1. A15 Nb3Ga (Pm-3n): PBE+rVV10L volume per atom 17.2 Å³/atom; vs experimental value: volume 17.21 Å³/atom (diffraction)
2. L12 NbRh3: r2SCAN meta-GGA dimensionless electron–phonon coupling λ_el-ph 0.257, electronic MFP λ_e (T = 300 K) 13.18 nm
3. CdCl2 (cadmium(II) chloride) (R-3m): PET-MAD-S 1.6+D3(BJ) (machine-learned potential) lowest zone-centre optic mode frequency (negative when imaginary) 132.1 1/cm, lattice thermal conductivity (κ_xx + κ_yy + κ_zz)/3 at room temperature 2.610 W m-1 K-1, κ_ph(300 K) perpendicular to the c axis 3.402 W m-1 K-1, κ_L along the c axis at room temperature 1.027 W m-1 K-1, direction-averaged lattice contribution to the thermal conductivity at room temperature with every element isotopically pure 2.632 W m-1 K-1
4. Pt2Au3Al10 (Immm): r2SCAN, from the optical spectrum plasma frequency ω_p of the free electrons 7.31 eV
5. calcite LuBO3 (R-3c): GGA-PBEsol (remark: without LO-TO splitting) maximum zone-center phonon frequency (no LO-TO splitting) 1230 1/cm
6. TeO2 (tellurium(IV) oxide) (P2_1/c): r2SCAN, of the electrons alone birefringence δ 0.457, refractive index 1.923; vs experimental value: TeO2 (phase not stated): refractive index 2.26 (at 633 nm, circularly polarised light); TeO2 (tellurite, Pbca): size of the birefringence 0.35 (single crystal, at 671 nm)
7. Ba3Au2H8 (I4/mmm): r2SCAN meta-GGA density 6.96 g cm⁻³, formation energy with respect to competing phases 42 meV per atom, cohesive energy (E_coh) 2.87 eV atom⁻¹, total DOS at the Fermi energy 0.08 per eV per atom
8. Ba4 O5 (Pm): HSE06 hybrid DFT calculated energy gap 3.54 eV